Calculated properties

| Formula | Symmetry | System | Functional | Remark | Result | expt. |
|---|---|---|---|---|---|---|
| Ruddlesden–Popper Sr$_3$Ti$_2$O$_7$ | - | Hf dopant on a Sr site (9-fold site), doped with 8.33% hafnium | HSE06 | doubtful: the moment doesn't fit the electron count, so bands are partly filled on this k-mesh | computed widest band gap in the vicinity of the Fermi level 3.645 eV; computed ε(lowest unoccupied) − ε(highest occupied) 0.000 eV; net spin magnetisation per cell 1 μ_B; largest atomic spin magnetic moment 0.238 μ_B | undoped Sr3Ti2O7 (I4/mmm): band gap = 3.44 eV (powder, 295 K, diffuse reflectance) |
| CaRuRhSi$_2$ | I-4m2 | - | r2SCAN | - | unscreened Drude plasma frequency ħω_p 4.04 eV; unscreened plasma energy (minimum over polarisation directions) 3.71 eV; lowest bulk plasmon energy 14.75 eV; opaque-surface solar absorptance α$_{sol}$ 49 %; daylight transmission at 10 nm thickness 29 %; width of the photon-energy range with hyperbolic dispersion 0.00 eV | - |
| Co$_2$CuAg$_4$Al | P4mm | - | PBEsol | doubtful: the cell and its end members may not have kept one structure | energy of mixing ΔE$_{mix}$ (reference states: Co$_2$Cu$_5$Al and Co$_2$Ag$_5$Al, both in space group Pmm2) 40.34 meV atom⁻¹ | - |
| Rh4Ge3P | Pm | - | r2SCAN | - | elastic modulus c$_{46}$ 1.5 GPa | - |
| Ag3CuS2 | I41/a | - | r2SCANh | - | net spin moment 0.0 Bohr magnetons per atom | - |
| (10-10) D019 Mg$_3$Sn surface | - | terminated by MgSn over 2 Mg | r2SCAN | - | surface formation energy 0.6 J/m2 | - |
| Y$_3$Ga$_{11}$ | Immm | - | r2SCAN | - | orbital-resolved DOS at E$_F$ for Y 4d (eV⁻¹ per Y atom) 0.32; orbital-resolved DOS at E$_F$ for Ga 4s (eV⁻¹ per Ga atom) 0.062; orbital-resolved DOS at E$_F$ for Ga 4p (eV⁻¹ per Ga atom) 0.15 | - |
| BaBi$_2$O$_6$ | P-31m | at T = 300 K | r2SCAN | - | third- to second-order force ratio F$_3$/F$_2$ in percent at classical thermal displacements 15; percent of heat-carrying phonon scattering due to four-phonon processes 7; wave-like tunneling share of κ$_L$ in percent 3 | - |
| Sr$_3$La$_3$AlGa$_2$Si$_3$ | C2 | - | rVV10 | - | electronic DOS in a window of about ±0.4 eV centered on the Fermi energy 0.675 states/eV per atom | - |
| (11-20) Zr$_6$FeZn$_2$ surface | P-62m | terminated by Zr over 2 Zr | r2SCAN | - | E$_{vac}$ − E$_F$ 3.6 eV | - |
| (101) C$_{10}$H$_{12}$CdN$_4$O$_4$ surface | P-1 | terminated by OH (out of C$_2$O$_2$N$_2$H$_4$) over C (out of CH), C and H, from the bulk band edges | HSE06 | - | surface ionization energy 6.9 eV | - |
| CaZr(PO$_4$)$_2$ | Pnma | - | r2SCAN | - | minimum phosphorus–oxygen bond distance d$_{min}$ 1.51 Å; minimum zirconium–oxygen bond distance d$_{min}$ 2.05 Å; minimum calcium–oxygen bond distance d$_{min}$ 2.26 Å | - |
| C$_{12}$H$_8$CdN$_2$O$_5$ | P-1 | - | r2SCAN+rVV10 | - | m*$_{DOS}$ (electrons) 4.1 mₑ; effective density of states in the conduction band at 300 K 2.1e+20 per cm³; splitting between the lowest and second-lowest conduction bands 0.47 eV; m$_h$* 7.0 mₑ; DOS effective mass m*$_{DOS}$ (holes) 8.0 mₑ; effective valence band density of states (300 K) 5.6e+20 per cm³ | - |
| ZnGa2S4 | P-42m | - | r2SCAN | - | energy above the convex hull 9 meV atom⁻¹; cohesive energy per atom 3.59 eV per atom; D$_{calc}$ 3.81 g/cm3 | ZnGa2S4 (phase not stated): density = 3.8 g/cm³ (structure assignment uncertain) |
| InSe$_3$ | P1 | - | r2SCAN and r2SCAN+rVV10 | signs depend on the cell's orientation | Pockels coefficient r$_{32}$ 3.23 pm/V; Pockels coefficient r$_{21}$ -3.19 pm/V; Pockels coefficient r$_{23}$ -2.93 pm/V; Pockels coefficient r$_{53}$ -2.92 pm/V; Pockels coefficient r$_{61}$ 2.40 pm/V; Pockels coefficient r$_{13}$ -2.22 pm/V | - |
| Ba$_3$MgRu$_2$O$_9$ | P-3m1 | - | r2SCAN shifted to the HSE06 gap | - | refractive index perpendicular to the c axis at 589 nm 2.72; n (E ∥ c, λ = 589 nm) 2.78 | - |